Simulation summary

Within HSE06, triclinic TiZrCa₂Si₂O₁₀ [P1̄, #2] is found to have an electronic permittivity of 3.52, a refractive index of 1.88, a birefringence of 0.128, a reflectance below the gap of 0.093 and an electronic polarisability of 21.1 Å³ per formula unit. Within r²SCAN, a-Ge₇Si₁₂Se₆₈S₁₃ (at.%) (remark: a learned potential made the glass) is found to have a static dielectric constant of 6.391. In the lab, FeSO4 (Pnma) shows a volume of 11.81 Å³/atom (293 K, diffraction). Within r2SCAN+U, α-FeSO₄ is found to have a volume of 11.6 Å³ per atom. The 121Sb Mössbauer parameters of rhombohedral Cu₂Ti₃SbP₆O₂₄ [R3, #146] was studied in r²SCAN, where its isomer shift against InSb (Sb) equals 9.42 mm/s, its quadrupole coupling (Sb) equals -0.14 mm/s, its field gradient Vzz (Sb) equals 0.31 ×10²¹ V/m² and its field gradient's asymmetry (Sb) equals 0.00. Pb_Sn in cubic SnCu₄Ag [F4̄3m, #216] (1 out of 4) was studied in r²SCAN, where its density of states within about 0.4 eV of the Fermi level equals 0.357 states/eV per atom. Positive charge carriers (holes) in orthorhombic SnRb₂As₂ [Ibam, #72] was studied in r2SCAN + spin-orbit coupling (remark: The undoped crystal's own electrons and holes change the coefficient by 10 μV/K or more up to 10¹⁸ per cm³ at 900 K, and the second set's often at heavier doping and lower temperature too. Those values hang on the gap, and on giving electrons and holes the same relaxation time. r2SCAN usually makes a gap too narrow), where its Seebeck coefficient at 300 K (doping 1e+18 per cm³) equals 544 μV/K, its Seebeck coefficient at 300 K (doping 1e+19 per cm³) equals 348 μV/K, its Seebeck coefficient at 300 K (doping 1e+20 per cm³) equals 168 μV/K and its Seebeck coefficient at 300 K (doping 1e+21 per cm³) equals 59 μV/K. Within PBEsol, tetragonal MoW₄Nb₃ [I4/mmm, #139] (under 10 GPa) is found to have a volume of 15.6 Å³ per atom. Within HSE06, V3N2 [R-3c] is found to have a calculated band gap of 0.00 eV. Within r2SCAN with hybrid band edges, the a-Ti₀.₆Zr₀.₄O₁.₂₂N₀.₅₂/4H-SiC heterojunction (remark: a learned potential made the glass) is found to have a hole barrier of 0.887 eV. tetragonal SnZn₄La₂Ge₃ [P4̄m2, #115] was studied in r²SCAN, where its nearest neighbours (Zn–Ge) equals 2.42 Å, its nearest neighbours (Zn–Sn) equals 2.65 Å and its nearest neighbours (La–Zn) equals 3.36 Å. rhombohedral AuNi₈Ca₃ [R3m, #160] was studied in r²SCAN, where its states at Fermi level with spin-orbit coupling equals 0.73 per eV per atom. triclinic AlGaCdSe₃Te [P1, #1] was studied in PET-MAD-S 1.6 (machine-learned potential), where its energy of formation equals -0.78 eV per atom. triclinic AuTl₂AsBr₆ [P1, #1] was studied in r2SCAN+rVV10, where its energy above hull equals 34 meV/atom, its cohesive energy equals 2.62 eV/atom, its density equals 6.23 g/cm³ and its formation energy with spin-orbit coupling equals -0.536 eV/atom. Within HSE06 + spin-orbit coupling, electrons in AuCl [I41/amd] is found to have a Seebeck coefficient at 900 K (doping 1e+18 per cm³) of -420 μV/K, a Seebeck coefficient at 900 K (doping 1e+19 per cm³) of -230 μV/K and a Seebeck coefficient at 900 K (doping 1e+20 per cm³) of -75 μV/K. Within r2SCAN+U shifted to the HSE06 gap, KPb2CeBr8 [P2/m] is found to have a refractive index at 589 nm (at 40° from c) of 1.84, a refractive index at 589 nm (at 41° from a) of 1.88 and a refractive index at 589 nm (along b) of 1.89. TiCrIr6 [P-6m2] was studied in HSE06, where its lowest optical phonon at the zone centre (negative if imaginary) equals 88.79 cm⁻¹.